## YRh6As4 (space group P-6m2)
r²SCAN results
magnetization M: 0.0 μB/atom

## Ti3CN2 (space group I4/mmm)
r²SCAN results
ρ0λ along c: 12.86 10⁻¹⁶ Ω m²

## β-pentalithium aluminate, (010) surface plane, thickness t = 6.4 Å
PBE0@PBE results
theoretical band gap Eg: 5.3 eV

## B2 YRh (space group Pm-3m)
PET-OMAD-S (machine-learned potential) results
average volume per atom: 19 Å^3/atom
lab value: volume 19.77 Å³/atom (diffraction)

## Ca4S3O (space group Pm-3m)
PET-OMAD-S (machine-learned potential) results
Hill shear modulus: 45.77 GPa
VRH Young's modulus: 111.8 GPa
frequency of the highest optical mode at Γ in the computed cell: 299.5 cm^-1
polycrystalline Poisson's ratio ν (Hill average): 0.221
polycrystalline longitudinal sound velocity: 6.797 km/s
polycrystalline transverse sound velocity: 4.069 km/s

## SnSiC2 (space group P3m1), P3m1 order with 38% unlike pairs
PBE results
remark: doubtful: it includes the strain energy of another functional's geometry
ΔEf: 0.4 eV per atom

## osmium (Os) (space group P6_3/mmc)
PBE+SOC results
density of electronic states g(E) within roughly 0.2 eV on either side of the Fermi level: 0.592 states/eV per atom
avg. Fermi velocity vF: 7.600 10⁵ m/s

## AsAlNP (space group Pmm2)
PBE results
density of electronic states g(E) within roughly 0.2 eV on either side of the Fermi level: 0.200 states/eV per atom
avg. Fermi velocity vF: 6.319 10⁵ m/s

## iron (Fe) (space group Fm-3m)
PBEsol results
remark: doubtful
average volume per atom: 10 Å^3/atom
lab value: Fe (Im-3m): volume 11.77 Å³/atom (300 K, diffraction)

## ordered Mg0.5Zn0.5O (space group R3m), +2.4% biaxial strain parallel to (0001)
PET-MAD-S 1.6 (machine-learned potential) results
elastic strain energy: 10.58 meV per atom
avg. in-plane stress (+ = tension): 5.930 GPa

## half-Heusler LiAlSi
HSE06 results
theoretical band gap Eg: 0.5 eV

## LiMnF3 (space group P1)
r²SCAN results
ΔEf: -3.0 eV per atom

## Cr2UWO8 (space group P2)
r²SCAN results
ΔEf: -2.6 eV per atom

## Ga2YN3 (space group I-4m2)
PBEsol results
lowest zone-center optical phonon frequency (negative if imaginary): 120.4 cm^-1
mean clamped-ion dielectric constant: 6.958
long-wavelength index of refraction (isotropic average): 2.638

## CsNaS (space group P4/nmm), at 0.5 GPa
PET-MAD-S 1.6 (machine-learned potential) results
average volume per atom: 29 Å^3/atom
lab value: CsNaS (P4/nmm) at ambient pressure: volume 30.43 Å³/atom (diffraction)

## RbO3Cl (space group R3m)
PBE+D3(BJ) results
theoretical band gap Eg: 5.2 eV